Simulation summary

Calculations on AgGa5Se4S4 (P-42m) (start: r²SCAN) with G0W0 from r2SCAN yield a min. Eg^dir (G0W0, r2SCAN start) of 2.19 eV and a difference between the direct and fundamental band gaps (G0W0 from r2SCAN) of 0.34 eV.
With DFT-r2SCAN, we obtain for NdRhSn (P-62m) a principal EFG component Vzz at the Sn site of -8.16 ×10²¹ V/m² and a Sn quadrupolar asymmetry parameter ηQ of 0.84.
With DFT-r2SCAN, we obtain for Hf4TiRh3 (Pmmm) a bulk resistivity times mean free path along the axis where the product is largest of 19.5 ×10⁻¹⁶ Ω m².
Calculations on CuSiF6·4H2O (P21/c) with r2SCAN+rVV10 yield a formation enthalpy of -1.84 eV/atom.
Calculations on Cu3PSe3S (Cm) with r2SCAN with HSE06 band edges yield a p-type pinning energy E_pin(p) − E_VBM of -1.01 eV and an n-type pinning energy below the conduction band minimum of 0.60 eV.
Calculations on the (010) surface of Sr2PdAuIn4 (Amm2) (9.1 Å film) with r2SCAN+SOC yield a WF of 3.54 eV.
Calculations on Al2(CN2)3 (R-3c) with DFT-r2SCAN yield an n-type DOS effective mass of 1.0 m_e, a 300 K effective density of conduction-band states NC of 2.6e+19 cm⁻³, an energy separation between the two lowest conduction bands of 1.14 eV, a valence-band hole effective mass of 2.0 m_e, a hole density-of-states effective mass of 5.8 m_e and a valence band effective density of states Nv at room temperature of 3.5e+20 cm⁻³.
Calculations on indium monoselenide (Pnnm) with r2SCAN+rVV10 yield an n-type DOS effective mass of 0.41 m_e, a 300 K effective density of conduction-band states NC of 6.6e+18 cm⁻³, an energy separation between the two lowest conduction bands of 0.82 eV, a valence-band hole effective mass of 0.37 m_e, a hole density-of-states effective mass of 0.61 m_e and a valence band effective density of states Nv at room temperature of 1.2e+19 cm⁻³. In the lab, InSe (hexagonal) shows a hole mass of 0.5 m_e (in the basal plane).
Calculations on the (100) surface of Ca4PtZn3 (Pmm2) (ending in Ca2Zn2 over Ca2PtZn) with DFT-r2SCAN yield a WF of 2.98 eV.
Calculations on LaRh2(100) on top of Cr3C2(001) with r2SCAN+rVV10 yield an interfacial work of separation of 3.70 J/m2, a minimum interfacial distance of 2.13 Å and a work function difference (film minus the substrate) of -0.80 eV.
Calculations on the (112) surface of tetragonal CrB (I41/amd) (slab: large) with DFT-r2SCAN yield a r2SCAN-calculated hydrogen adsorption energy ΔE_H of -0.58 eV, a r2SCAN-calculated nitrogen adsorption energy ΔE_N of -1.11 eV and an E_ads(H) − E_ads(N) (r2SCAN) of 0.54 eV.
With DFT-r2SCAN, we obtain for Ti3Pd2Al3 (Immm) a Ti 3d electron count per atom (filled states) of 2.9, an occupied Ti 3d band center relative to the Fermi level of -1.72 eV, a Pd 4d electron count per atom (filled states) of 9.3, an occupied Pd 4d band center relative to the Fermi level of -3.88 eV, an Al 3p electron count per atom (filled states) of 2.4 and an occupied Al 3p band center relative to the Fermi level of -3.10 eV.
Calculations on baddeleyite titanium dioxide with HSE06+D3 yield a formation enthalpy of -3.17 eV/atom. Experiment gives TiO2 (TiO2 type) a formation enthalpy of -945 kJ/mol.
With r2SCAN+U+rVV10, we obtain for Rb4MnBr6 (R-3c) (absolute temperature 300 K) a lattice thermal conductivity (κl) along [100] of 0.39 W/m·K, a κph ∥ b of 0.39 W/m·K and a lattice thermal conductivity along the c axis of 0.53 W/m·K.
With r2SCAN+rVV10, we obtain for Ra3In2Bi4 (C2/m) an imaginary part of the interband dielectric function at 0.5 eV of 7.4, an imaginary part of the interband dielectric function at 0.75 eV of 9.0, an imaginary part of the interband dielectric function at 1 eV of 16, an imaginary part of the interband dielectric function at 1.25 eV of 14, an imaginary part of the interband dielectric function at 1.5 eV of 11 and an imaginary part of the interband dielectric function at 2 eV of 13.
Calculations on WGe2 (I4/mmm) (+0.75% uniaxial strain along [100]) with DFT-PBEsol yield a cell volume per atom of 15.0 Å³ per atom.
With DFT-r2SCAN, we obtain for ScMnCu4In2 (P4/mmm) a reflectance (λ = 450 nm) of 39 %, a reflectance (λ = 550 nm) of 48 %, a reflectance (λ = 633 nm) of 56 % and a reflectance (λ = 650 nm) of 58 %.
Calculations on the (11-20) face of Ga2Al2NP3 (R3m) (film thickness 7.3 Å) with DFT-HSE06 yield an E_vac − E_VBM of 5.99 eV.
Calculations on Ca2MgPd4Ge3 (P-4m2) with DFT-r2SCAN yield a cell volume per atom of 19.0 Å³ per atom.
Calculations on Sr2Ni3IrGe4 (P-4m2) with DFT-r2SCAN yield a formation enthalpy of -0.53 eV/atom.
With r2SCAN+U, we obtain for Ra2CaNpO6 (C2/m) a formation enthalpy of -3.24 eV/atom.
With DFT-r2SCAN, we obtain for Sc4CoPd2Zn (R-3m) a ρ of 6.195 g/cm³, an average nearest-neighbour interatomic distance of 2.748 Å, a unit cell dimension a of 4.603 Å, a unit-cell edge length c of 22.66 Å and an average distance from the Co site to its 8 nearest neighbors of 2.771 Å.
Calculations on Sr3Sb2O (Cmcm) with r2SCAN+rVV10 yield a formation enthalpy of -1.72 eV/atom.
With r2SCAN+rVV10, we obtain for MgTeMoO6 (P2_12_12) (biaxial ε∥ = +1%, (001) plane) a cell volume per atom of 13.0 Å³ per atom. Experimentally, unstrained MgTeMoO6 (P21212) has a volume of 13.12 Å³/atom (296 K, diffraction).